Simulation summary

Formula, Space group, Case, Functional, Remark, Result, experiment
silver tin selenide (Ag₄Sn₃Se₈), #166, -, r²SCAN+rVV10, -, avg. on-site spring constant k of Ag 55 N/m; avg. on-site spring constant k of Sn 123 N/m; avg. on-site spring constant k of Se 96 N/m, -
InGaS2, R3m, -0.5% uniaxial strain along [0001], rVV10, without LO-TO splitting, ω_max(Γ) 316 1/cm, -
zirconium rhodium germanide (ZrRh₃Ge₂), #194, -, r²SCAN, -, mass per unit volume 9.87 g/cm^3; signed distance to the hull of all other phases (positive above) -5 meV atom⁻¹; cohesion energy 5.77 eV atom⁻¹; D(EF) 0.29 per eV per atom, -
Ga₂GeO₅, #58, -, r²SCAN, -, electron Fröhlich coupling constant 1.51; polaron binding energy for electrons 109 meV; electron effective mass including polaronic renormalisation 0.42 m₀; dimensionless Fröhlich hole–phonon coupling constant 5.92; average LO phonon energy 71 meV, -
barium cadmium telluride (Ba₄CdTe₅), #139, -, GGA-PBEsol, -, direction-averaged hole mass mh (harmonic mean) 0.553 m₀; Hill-averaged shear modulus GH 16.16 GPa; Hill Young's modulus EH 41.62 GPa; c11 53.11 GPa; c12 30.81 GPa, -
iron tungsten nitride (Fe₃W₄N₈), #12, -, HSE, -, theoretical bandgap 0.00 eV, -
In₀.₆₂₅Al₀.₃₇₅As/AlAs₀.₅Sb₀.₅ heterojunction (substrate: InP(001)), -, -, HSE06 with spin–orbit coupling, -, conduction band offset (second layer relative to the first layer) 0.573 eV; valence band offset (first layer relative to the second layer) -0.156 eV; theoretical Eg(first layer) 1.15 eV; theoretical Eg(second layer) 1.57 eV, -
calcium niobium fluoride (CaNb₂F₁₂), #5, -, r²SCAN, signs depend on the cell's orientation, NLO coefficient d22 -0.11 pm/V; NLO coefficient d16 0.10 pm/V; NLO coefficient d23 0.00 pm/V; NLO coefficient d14 0.00 pm/V, -
ZrSn₂S₄Se₂, #156, +1.5% [112̄0] uniaxial strain, r²SCAN+D3(BJ), -, theoretical bandgap 0.89 eV, -
La₇AsP₅, #63, -, r²SCAN+rVV10, -, E_hull 0.0 meV atom⁻¹; cohesion energy 5.57 eV atom⁻¹; mass per unit volume 5.34 g/cm^3, -
InSb3S2Te4, Pm, -2% biaxial strain in the (001) plane, rev-vdW-DF2, -, strain energy 4.992 meV atom⁻¹; average in-plane stress (σxx + σyy)/2 (tensile > 0) -1.369 GPa, -
TlAlSiO₄, #62, Oᵢ center, r²SCAN with HSE06 band edges, -, unpaired electron number in the q = +2 state 0.00; unpaired electron number in the q = +1 state 1; unpaired electron number in the q = 0 state 0.00; unpaired electron number in the q = -1 state 1; unpaired electron number in the q = -2 state 0.00, -
barium silver copper antimonide (BaAgCuSb₂), #129, -, HSE, -, mean atomic volume 25.3 A^3/atom, -
V2O4(SO4), Pnma, -, r²SCAN+rVV10, -, electric field gradient Vzz at V 4.25 ×10²¹ V/m²; electric field gradient asymmetry η at the vanadium nucleus 0.11; abs(CQ) for V 5.34 MHz; highest nuclear quadrupole resonance frequency of vanadium 1.14 MHz; electric field gradient Vzz at S -8.05 ×10²¹ V/m²; electric field gradient asymmetry η at the sulfur nucleus 0.33, -
Al₂Ge₂O₇, #12, at a pressure of 9 GPa, HSE, -, theoretical bandgap 6.16 eV, -
La₂(SeO₃)₃, #62, absolute temperature 300 K, r²SCAN, -, κph ∥ a 1.1 W m-1 K-1; κL along b 0.88 W m-1 K-1; lattice part of the thermal conductivity along c 1.2 W m-1 K-1, -
barium cobalt iridium germanide (BaCoIrGe₂), #119, -, r²SCAN, -, DOS(EF) (with SOC) 0.26 per eV per atom, -
hafnium zirconium silicide (HfZrSi₄), #38, -, r²SCAN, -, incompressibility 133 GPa, -
Y6Pt2Al, Immm, -, r²SCAN, -, plasma frequency 1.65 eV; rms electron group velocity at EF 1.93 ×10⁵ m/s; ρλ 38.8 ×10⁻¹⁶ Ω m²; minimum plasma frequency 1.55 eV; maximum Drude plasma frequency 1.74 eV; best-axis ρλ 34.8 ×10⁻¹⁶ Ω m², -
Ba₂Sr₃InAl₅ intermetallic, #187, "(101̄0) surface plane, outermost layer Sr₂InAl, subsurface SrAl₂", r²SCAN, -, WF 2.99 eV, -
V₃S₃SeTe₂, #8, -, HISS, "doubtful: the cells may be in different spin or electronic states, so their differences needn't come from the stated change", maximum local spin moment 1.372 μ_B, -
V3O5, P2/c, -, HSE, -, max abs(m) in V atomic spheres 1.53 μ_B, "ordered moment 1.05 μB (for V, 1.5 K, neutron powder diffraction)"
Ba2LuInSe5, Cmc21, at 600 K, r²SCAN+rVV10, -, cubic anharmonic force as a percentage of the harmonic force at classical thermal displacements 30; four-phonon share of heat-carrying phonon scattering in per cent 12; percentage contribution of tunneling to thermal conductivity 17, -
titanium molybdenum silicide (Ti₂Mo₃Si₄), #14, "(010) surface plane, 13.2 Å thick", HSE, doubtful: it includes the strain energy of another functional's geometry, specific surface energy 2.28 J m-2, -